tetragonal iron chromite was studied in r2SCAN+U and HSE06, where its strongest infrared line equals 457 cm-1, its strongest infrared line's intensity equals 2388 km/mol, its total infrared intensity equals 5722 km/mol and its highest polar longitudinal frequency equals 708 cm-1.

Within G0W0 with the Bethe-Salpeter equation (from r2SCAN), lithium metasilicate [Cmc2_1] is found to have an energy of the lowest direct exciton by G0W0 and the Bethe-Salpeter equation of 8.12 eV and a computed binding energy of the exciton that the optical gap counts of 1.22 eV.

Within r2SCAN+rVV10, C8H14Cl5InN6O3 [P-1] is found to have an energy above hull of 85 meV/atom, a cohesive energy of 4.40 eV/atom and a density of 2.14 g/cm³.

TiSbTe4 [C2/m] was studied in r2SCAN+rVV10, where its nearest neighbours (Ti–Te) equals 2.78 Å and its nearest neighbours (Sb–Te) equals 2.98 Å.

HfO(SO4) [C2/c] was studied in r²SCAN, where its mean Bader charge (Hf) equals 2.78 e, its mean Bader charge (S) equals 4.15 e and its mean Bader charge (O) equals -1.39 e.

LaWN3 [R3c] was studied in HSE06 + spin-orbit coupling, where its undoped conductivity over relaxation time (900 K) equals 0.00014 ×10¹⁸ per Ω m s.

Within r²SCAN, B2 CuPd (ε_biax = -1.5% in the (111) plane) is found to have a volume of 13.0 Å³ per atom. Experimentally, unstrained CuPd (Pm-3m) has a volume of 13.34 Å³/atom (diffraction).

AuZr4N2 [Cmcm] was studied in r²SCAN, where its reflectance (450 nm) equals 45 %, its reflectance (550 nm) equals 49 %, its reflectance (633 nm) equals 54 % and its reflectance (650 nm) equals 54 %.